Computed values

Formula; Symmetry; Case; Method; Result; expt.
Li2Fe2(PO4)(P2O7); Cm; -; r²SCAN+U; net spin moment 0.00 Bohr magnetons per atom; -
SiGe3O8; C2; -1.6% biaxial strain in the (010) plane; GLLB-SC; hole conductivity effective mass (directional harmonic mean) 3.006 m_0; -
monoclinic AsCuTe₂; No. 8; -; hybrid DFT (HSE06); "computed lowest direct bandgap 0.11 eV; mass per unit volume 5.97 g/cc; E_hull (compound itself excluded from the hull) 86 meV/atom"; -
hexagonal CuNaSe; No. 194; -; HSE06+D3; mean atomic volume 18.2 Å3/atom; CuNaSe (P4/nmm): volume = 19.11 Å³/atom (diffraction)
α-gallium(III) nitride; -; (11-20) plane strained biaxially by +1.6%, remaining dimensions unchanged; DFT-PBEsol; "lowest zone-center optical phonon frequency (negative if imaginary) 136.4 cm-1; relative permittivity εr (electronic contribution, averaged over directions) 6.060; directionally averaged long-wavelength refractive index 2.462"; unstrained GaN (wurtzite, P63mc): electronic permittivity = 5.35 (high-frequency), refractive index = 2.5 (298 K, near band gap energy)
Mg2HfAl5B4; P-6m2; -; DFT (r2SCAN); "mass per unit volume 4.05 g/cc; cohesive energy of the solid 4.61 eV per atom; density of states at the Fermi level 0.294 per eV per atom"; -
rhombohedral C₂GeMo; No. 160; -; DFT-PBEsol; lowest zone-center optical phonon frequency (negative if imaginary) 96.16 cm-1; -
trigonal barium iodide; No. 164; spin polarization neglected; r²SCAN+rVV10; enthalpy of formation -1.99 eV per atom; BaI2 (Pnma): formation enthalpy = -602 kJ/mol (298 K)